crystal	space group	case	functional	V/N [Å³ per atom]	experimental value
ScNb2O2N3	Cmcm	-	r²SCAN	13.0	-
yttrium hypocarbide	R-3m	-	r²SCAN	23.2	volume 22.71 Å³/atom (diffraction)
C54 TiSi2	Fddd	at 12 GPa	GGA-PBEsol	12.9	TiSi2 (Fddd) at ambient pressure: volume 14.14 Å³/atom (diffraction)
CoAsO₄	Imma	-	r2SCAN+U	10.7	-